DFT results

We ran HISS+SOC on YScC (P2/m) (uniaxial [010] strain of +2.4%) and found that its density of states within about 0.2 eV of the Fermi level is 0.294 states/eV per atom, its energy relative to the unstrained cell is 6.335 meV/atom and its uniaxial stress, positive in tension is 4.205 GPa.

We ran HSE06 with spin–orbit coupling on electrons as charge carriers in β-silver cadmium iodide (I4̄2m) and found that its Seebeck coefficient at 900 K (doping 1e+18 per cm³) is -472 μV/K, its Seebeck coefficient at 900 K (doping 1e+19 per cm³) is -278 μV/K and its Seebeck coefficient at 900 K (doping 1e+20 per cm³) is -113 μV/K.

We ran HSE06 on AlSiS₃ (R3̄) and found that its calculated band gap is 3.28 eV.

When CaGeF₆ (Fm3̄m) (at p = 4 GPa) is calculated with PBEsol (remark: without LO-TO splitting), the highest zone-center phonon frequency is 694 cm-1.

When La2MgAg4Zn3 (P-4m2) is calculated with r2SCAN, the reflectance (450 nm) is 51 %, the reflectance (550 nm) is 65 %, the reflectance (633 nm) is 69 % and the reflectance (650 nm) is 67 %.

When monoclinic Gd₂MoO₆ is calculated with Boltzmann equation in r²SCAN+U, the mean width of the phonons, as a share of their frequency, in r2SCAN+U at 300 K is 2.4 %.

We ran PET-OMAD-S (machine-learned potential) on ordered Mg₀.₄Hg₀.₂Zn₀.₄Te (R3m) and found that its lowest optical phonon at the zone centre (negative if imaginary) is 15.55 cm⁻¹.

When electrons in ZnVAsO6 (P-31c) is calculated with HSE06 with spin–orbit coupling, the Seebeck coefficient at 900 K (doping 1e+18 per cm³) is -752 μV/K, the Seebeck coefficient at 900 K (doping 1e+19 per cm³) is -554 μV/K, the Seebeck coefficient at 900 K (doping 1e+20 per cm³) is -359 μV/K and the Seebeck coefficient at 900 K (doping 1e+21 per cm³) is -186 μV/K.

When NaLiSnSe₂ (C2/m) is calculated with r²SCAN+rVV10, the electron mass (along b) is 0.17 m_e, the electron mass (at 18° from c) is 0.26 m_e and the electron mass (at 18° from the normal to the bc plane) is 0.49 m_e.

We ran r2SCAN on Pd₄Pt₃Ga (C2/m) and found that its formation energy is -0.23 eV/atom.

When CaLa3Zn2 (P4/mmm) is calculated with r2SCAN, the width of hyperbolic range is 0.00 eV and the mean interband ε2 from 800 to 2500 nm is 45.

We ran HSE06 on BaZrS3 (Cc) and found that its calculated band gap is 0.97 eV. When BaZrS3 (distorted perovskite, Pnma) is measured, the band gap is 1.81 eV (ceramic, 300 K, photoluminescence).

We ran r2SCAN on TlZnPdF6 (Imma) and found that its hole mass (along b) is 1.0 m_e and its hole mass (along a) is 23 m_e.

We ran r2SCAN on Rb2Sn2Ge2O7 (P-3m1) and found that its energy above hull is 0.0 meV/atom, its cohesive energy is 4.56 eV/atom, its density is 4.73 g/cm³ and its formation energy with spin-orbit coupling is -1.816 eV/atom.

When CaMnIn₅ (P4/mmm) is calculated with r2SCAN, the plasma frequency is 5.38 eV, the rms Fermi velocity is 8.46 ×10⁵ m/s, the resistivity times mean free path is 15.6 ×10⁻¹⁶ Ω m², the lowest plasma frequency is 4.94 eV, the highest plasma frequency is 6.18 eV and the resistivity times mean free path along best axis is 11.6 ×10⁻¹⁶ Ω m².

When RuInF₆ (R3̄m) is calculated with PBEsol (remark: not the ground state), the elastic constant C44 is 6.18 GPa, the largest spin moment on one atom is 1.670 μB, the Poisson's ratio (Hill average) is 0.327, the longitudinal speed of sound in a polycrystal is 2.165 km/s, the transverse speed of sound in a polycrystal is 1.098 km/s and the elastic Debye temperature is 147.4 K.